First-principles data

TM predicts that V3CoGaTe8 (R3m) (remark: doubtful: it includes the strain energy of another functional's geometry) has an enthalpy of formation of -0.33 eV/atom.

r²SCAN predicts that V4RuRh4 (I4/mmm, tetragonal) has a shear modulus of 57.0 GPa, an elastic modulus of 158 GPa, a Poisson's ratio of 0.39, a crystallographic density Dx of 9.71 g/cm³, a modulus of hydrostatic compression of 230 GPa and a universal anisotropy index A^U of 11.

r²SCAN predicts that the (110) surface of LiBe2H3(BH4)2 (I-4) has a surface energy γ of 0.01 J/m².

r²SCAN predicts that Gd3Co4Sn13 (Pm-3n, cubic) has a fractional change in magnetic moment per fractional change in volume of 0.07 and a modulus of hydrostatic compression of 88.8 GPa.

optB88-vdW predicts that fluorite-type PtSn2 (-2.4% (110) biaxial strain) has an electronic density of states near the Fermi level (within about 0.2 eV) of 0.384 states/eV per atom, an average band velocity magnitude at EF of 8.460 10⁵ m/s, a total energy per atom referenced to zero strain of 10.01 meV per atom and a mean biaxial stress (tension positive) of -2.596 GPa.

Measurements on unstrained PbS (Fm-3m) find a density of 7.597 g/cm³. r2SCAN+rVV10 predicts that PbS (P63mc, hexagonal) (-1% (0001) biaxial strain) has an a of 3.939 Å, a c-axis length of 17.48 Å, a crystallographic density Dx of 6.768 g/cm³, an average nearest-neighbor distance of 2.675 Å, a shortest center-to-vertex distance in the Pb coordination polyhedron of 2.675 Å and a maximum distance from Pb to its first-shell neighbors of 2.675 Å.

PBE0 predicts that an aluminum-on-silicon substitution neighboring a gallium-on-silicon substitution in quartz (SiO2) (P3221, trigonal) (remark: the host may rearrange around Al_Si–Ga_Si(+1)) has a (1+/0) donor level above the valence band of 0.74 eV.

r2SCAN+rVV10 gives cubic TiN (100) grown on monoclinic BiSe2 (100) a shortest film–substrate distance of 2.45 Å.

r²SCAN gives VMo4Cr (P4/mmm, tetragonal) a R at λ = 450 nm of 58 %, a R at λ = 550 nm of 63 %, a R at λ = 633 nm of 62 % and a R at λ = 650 nm of 62 %.

r2SCAN+rVV10 gives CuHg2AlS4 (I-4, tetragonal) a crystallographic density Dx of 5.98 g/cm³, an E_compound − E_competing phases of 18 meV per atom and an atomisation energy per atom of 3.30 eV/atom.

SG4 gives the (110) surface plane of RhSn4 (I41/acd, tetragonal) (8.9 Å thick film) an electronic density of states near the Fermi level (within about 0.2 eV) of 0.394 states/eV per atom.

r²SCAN gives PdPt5Cu2 (I4/mmm, tetragonal) a calculated band gap of 0.00 eV.

r²SCAN gives Ni2TiSi (P63/mmc, hexagonal) an ε2^inter(0.5 eV) of 4.2, an ε2^inter(0.75 eV) of 10, an ε2^inter(1 eV) of 32, an ε2^inter(1.25 eV) of 33, an ε2^inter(1.5 eV) of 16 and an ε2^inter(2 eV) of 19.

HISS predicts that YCu3O4 (Pm-3n, cubic) has an electronic density of states near the Fermi level (within about 0.4 eV) of 0.301 states/eV per atom.

r2SCAN and r2SCAN+rVV10 gives CuSnSbSe3 (P21/m, monoclinic) (remark: has imaginary modes) an ε∞ of 23.4, a refractive index of 4.84, a n_max − n_min of 1.131, a reflectivity below the band gap of 0.432, an electronic dipole polarizability of 30.9 Å³ per formula unit and a highest polar longitudinal optical phonon frequency of 188 cm^-1.

HSE06 predicts that a manganese-on-gallium substitution in chalcopyrite InGaP2 has a (0/1-) acceptor level above the valence band of 0.43 eV and a (0/1-) acceptor level below the conduction band of 1.53 eV.

r²SCAN predicts that Y2NiP (Amm2, orthorhombic) has an ε2^inter(0.5 eV) of 17, an ε2^inter(0.75 eV) of 20, an ε2^inter(1 eV) of 22, an ε2^inter(1.25 eV) of 16, an ε2^inter(1.5 eV) of 20 and an ε2^inter(2 eV) of 16.

r2SCAN+U gives Y2NiPdO6 (C2/m, monoclinic) a convex hull distance ΔE_hull of 74 meV per atom and a crystallographic density Dx of 6.36 g/cm³.

r2SCAN+U predicts that Cs2NaNiF6 (C2/m, monoclinic) has an enthalpy of formation of -2.65 eV/atom.

r²SCAN gives CaFePN (P4/nmm, tetragonal) an on-site magnetic moment m_Fe of 1.55 μB and an on-site magnetic moment m_N of -0.03 μB.

r2SCAN + spin-orbit coupling gives NdCuOTe (P4/nmm, tetragonal) an intrinsic a-axis conductivity normalised by the relaxation time τ at 900 K of 0.0015 ×10¹⁸ per Ω m s and an intrinsic σ/τ along c at 900 K of 0.0010 ×10¹⁸ per Ω m s.

r²SCAN gives BaGe2P2 (P42mc) a highest polar longitudinal optical phonon frequency of 369 cm^-1.

r²SCAN gives MgAu5Al (P4/mmm) a small-sphere absorption in water over the 400–700 nm range of 20 μm²/μm³ and a small-sphere absorption in water over the 700–1350 nm range of 1.9 μm²/μm³.

r²SCAN gives LaIn3N4 (Cm) a shear modulus of 34 GPa and an elastic modulus of 94 GPa.

WC gives Ni5AgIn9 (P31m) an electronic density of states near the Fermi level (within about 0.4 eV) of 0.311 states/eV per atom.

Measurements on Tl2HgSnTe4 (I-42m) find a volume of 31.54 Å³/atom (175 K, diffraction). r2SCANh predicts that Tl2HgSnTe4 (I-42m, tetragonal) has a cell volume per atom of 33.9 Å3/atom.

r²SCAN predicts that Zr3AlN (Cmcm, orthorhombic) has an EPC constant λ of 0.37, a relative contribution of the three lowest phonon branches to λ of 17 %, a superconducting transition temperature of 0.23 K, an anisotropic Tc of 0.24 K, a superconducting transition temperature from the McMillan formula of 0.26 K and a Tc^AD of 0.26 K.

r2SCAN+rVV10 predicts that Cs2CeScSe4 (P-3m1) has a Sc–Se nearest-neighbor distance of 2.80 Å, a Ce–Se nearest-neighbor distance of 2.96 Å and a Cs–Se nearest-neighbor distance of 3.55 Å.

r²SCAN predicts that SrLa3Ge8 (P-4m2, tetragonal) has a Sr 4d projected DOS at the Fermi level (states/eV per Sr atom) of 0.31, a La 5d projected DOS at the Fermi level (states/eV per La atom) of 0.54, a La 4f projected DOS at the Fermi level (states/eV per La atom) of 0.13, a Ge 4s projected DOS at the Fermi level (states/eV per Ge atom) of 0.11 and a Ge 4p projected DOS at the Fermi level (states/eV per Ge atom) of 0.25.

r2SCAN with HSE06's opening gives amorphous SiO2/largely crystalline HfO2 with a layer of Gd-Sm oxide containing 50% Gd and 50% Sm (remark: a learned potential made the glass; 4f levels left out) a calculated slab band-gap energy of 4.927 eV.

r²SCAN gives SrLa2Ir9 (R-3m) a DOS at the Fermi level (SOC included) of 0.85 per eV per atom.

r²SCAN predicts that VW (Cmmm, orthorhombic) has an unscreened Drude plasma frequency ħω_p of 7.18 eV, an unscreened plasma energy (minimum over polarisation directions) of 7.05 eV, a lowest plasmon energy of 10.79 eV, a −ε1/ε2 at 633 nm of 0.05, an αs (opaque sample) of 36 % and a visible light transmission (VLT) through a 10 nm film of 18 %.